Computed values

CH3NH3SnI3 in Pm / r2SCAN with spin-orbit coupling / band gap with spin-orbit coupling in r2SCAN: 0.31 eV
gallium sesquiselenide in C222$_1$, No. 20 / r2SCAN with spin-orbit coupling / band gap with spin-orbit coupling in r2SCAN: 1.22 eV [experiment: Ga2Se3 (β, Cc): band gap = 2.04 eV (77 K, indirect, electroabsorption)]
lead tungsten oxide in P2/c, No. 13 / r2SCAN with spin-orbit coupling / band gap with spin-orbit coupling in r2SCAN: 2.87 eV [experiment: PbWO4 (I41/a): optical gap = 4.2 eV (room-temperature reflectance maximum)]